DFT results

ZrTaP (P-62m); AM05; ΔH_f -1.0 eV atom⁻¹
rhombohedral Sc3S4 (R3m); vdW-DF-cx; ΔH_f -2.0 eV atom⁻¹
orthorhombic Sc2TeS2 (Immm); r2SCAN+rVV10; ΔH_f -1.9 eV atom⁻¹
monoclinic Tl3Cu5O4 (P2_1/c); r2SCAN+U; ΔH_f -0.6 eV atom⁻¹
rhombohedral Na3Sc3PaSe8 (R-3m); r2SCAN+rVV10; ΔH_f -1.8 eV atom⁻¹
trigonal BaInTeO6 (P312); hybrid DFT (HSE06) (remark: doubtful: it includes the strain energy of another functional's geometry); ΔH_f -1.5 eV atom⁻¹
triclinic LiAg2PdCl6 (P1); DFT (r2SCAN); ΔH_f -0.9 eV atom⁻¹
rhombohedral Mg3ZnS4 (R-3m); DFT-PBEsol; ΔH_f -1.3 eV atom⁻¹
orthorhombic TaWTi2Si4 (Pmm2); DFT-PBEsol; ΔH_f -0.4 eV atom⁻¹
CsY2F7 (Cmmm); hybrid DFT (HSE06); ΔH_f -4.1 eV atom⁻¹
CuAl0.633Sc0.367O2 (R-3m), random-alloy phase; DFT (r2SCAN); ΔH_f -2.4 eV atom⁻¹
hexagonal ZrMo2 (P6_3/mmc); DFT (r2SCAN); ΔH_f -0.1 eV atom⁻¹; vs measured: ZrMo2 (Fd-3m): formation enthalpy = -17.4 kJ/mol, or -0.06011 eV/atom (powder, high-temperature direct synthesis calorimetry)